| crystal | symmetry | case | expt. | method | remark | result |
|---|---|---|---|---|---|---|
| Bi₂CuTaO₆ | P2₁/c | - | - | DFT (r2SCAN) | - | r2SCAN band gap before spin-orbit correction 1.63 eV |
| δ′-NbN | P63/mmc | - | NbN (hexagonal epsilon, P63/mmc): bulk modulus 373 GPa (ceramic, 300 K, ultrasonic measurements) | DFT (r2SCAN) | - | bulk modulus K 334 GPa |
| NaYbS2 | R-3m | - | - | DFT (r2SCAN) | - | magnitude of e²qQ/h at the S site 2.91 MHz; highest ν_NQR(S) 1.46 MHz |
| zirconium trisulfide | P2₁/m | nitrogen at the sulfur position, Wyckoff 2e, fractional coordinates (0.63, 0.25, 0.83), defect formation energy minimized over allowed chemical potentials | - | r2SCAN+rVV10 with HSE06 band edges | - | E_form (EF at midgap) 2.51 eV |
| CaRh₃Sn₂ | P6/mmm | - | - | DFT (LDA) | - | atomic volume 19 A^3/atom |
| AuZn₈Ga₂ | C2/m | - | - | DFT (r2SCAN) | - | Au 5d projected DOS at the Fermi level (states/eV per Au atom) 0.052; Zn 3d projected DOS at the Fermi level (states/eV per Zn atom) 0.008; Ga 4s projected DOS at the Fermi level (states/eV per Ga atom) 0.098; Ga 4p projected DOS at the Fermi level (states/eV per Ga atom) 0.35 |
| eta-Mo₃Ni₃C | - | - | - | DFT (r2SCAN) | - | saturation magnetic polarisation Js 0.097 T; spin polarization of the density of states at the Fermi level -15 % |
| COSe | R3m | on the lattice of COS | - | vdW-DF3-opt1 | - | bulk modulus K 16 GPa |
| interface between a-Lu₀.₇Hf₀.₃O₁.₆₅ and GaN | - | - | - | r2SCAN with hybrid band edges | a learned potential made the glass | VBO (barrier for holes from GaN into Lu₀.₇Hf₀.₃O₁.₆₅) 1.243 eV |
| Y4FeGa6Ge6 | Im-3m | - | - | DFT (r2SCAN) | - | shear elastic modulus 37.8 GPa; Young's modulus of elasticity 98.1 GPa; Poisson coefficient 0.30; theoretical density 6.62 g cm⁻³; bulk modulus −V(∂P/∂V) 81.2 GPa; universal anisotropy factor AU 0.16 |
| ordered Cd₀.₅Zn₀.₅Se | R3m | - | - | r2SCAN+rVV10 with HSE06 band edges | - | p-type Fermi-level pinning energy relative to the valence band maximum -0.30 eV; depth of the n-type pinning level below EC -0.50 eV |
| Mo₃Ge₂Si₄ | I4/mmm | - | - | DFT (r2SCAN) | - | theoretical density 7.23 g cm⁻³; E_compound − E_competing phases 32 meV per atom; cohesive energy Ec 5.14 eV per atom; N(EF) 0.07 per eV per atom |
| Cu₂SnSeS₂ | Cc | - | - | hybrid DFT (HSE06) | - | ΔHf -0.4 eV per atom |
| Ni₃Sb₄O₆F₆ | I4̄3m | sulfur at the oxygen position, 1 out of 12 | - | hybrid DFT (HSE06) | not the ground state | a-axis length 8.223 Å; average distance from the impurity site to the 3 nearest atoms 2.331 Å; ΔV_atom/V_atom 3.494 % |
| AlₓGa₁₋ₓAs (x = 0.1875)/AlAs₁₋ₓPₓ (x = 0.0625) heterojunction, pseudomorphic on GaAs(001) | - | - | - | HSE06 + SOC | - | ΔEc (AlAs₀.₉₃₇₅P₀.₀₆₂₅ relative to Al₀.₁₈₇₅Ga₀.₈₁₂₅As) -0.057 eV; ΔEv (Al₀.₁₈₇₅Ga₀.₈₁₂₅As relative to AlAs₀.₉₃₇₅P₀.₀₆₂₅) 0.509 eV; theoretical band gap Eg of Al₀.₁₈₇₅Ga₀.₈₁₂₅As 1.534 eV; theoretical band gap Eg of AlAs₀.₉₃₇₅P₀.₀₆₂₅ 1.987 eV |
| K₂NaCuF₆ elpasolite | - | - | - | hybrid DFT (HSE06) | - | ΔHf -2.4 eV per atom |
| In₂AsSe | R3̄m | - | - | DFT (r2SCAN) | - | distance between the nearest indium and arsenic atoms 2.81 Å; distance between the nearest indium and selenium atoms 2.94 Å |
| 1T-titanium diselenide | - | - | - | DFT (LDA) | - | ΔHf -1.2 eV per atom |
| La₂YPt₄Ga₃ | P4̄m2 | - | - | DFT (r2SCAN) | - | Pt 5d electron count per atom (filled states) 8.9; occupied Pt 5d band center relative to the Fermi level -3.59 eV; Ga 4s electron count per atom (filled states) 1.2; occupied Ga 4s band center relative to the Fermi level -6.85 eV; Ga 4p electron count per atom (filled states) 2.2; occupied Ga 4p band center relative to the Fermi level -3.01 eV |
| C₁₂H₁₂N₂Te₂ | P1̄ | P = 8 GPa | - | TASK | - | theoretical bandgap energy 1.4 eV |
| barium zinc fluoride | I4₁/a | - | - | DFT (r2SCAN) | - | mh (∥ ab) 9.8 m_e; mh* (∥ c) 3.7 m_e |
| Fe₄CoGa₂ | R3̄m | - | - | DFT (r2SCAN) | - | DOS at the Fermi level 0.61 per eV per atom |
| amorphous Si67B21H12 at 2.285 g/cm³ | - | - | - | r2SCAN+rVV10 | a learned potential made the glass | k_min(300 K) in the Cahill-Pohl model 1.2 W/(m K); Cahill–Pohl κ_min in the high-temperature limit 1.5 W/(m K); longitudinal sound velocity vl 7.85 km/s; S-wave velocity 4.46 km/s |
| Ca2HfO4 | Pbam | - | - | DFT (r2SCAN) | - | ion-clamped dielectric constant 3.74; min. optical phonon freq. (Γ point) 77 cm⁻¹; highest Γ-point phonon frequency including LO–TO splitting 665 cm⁻¹; lowest IR-active phonon frequency 90 cm⁻¹; Δn(0) 1.28 |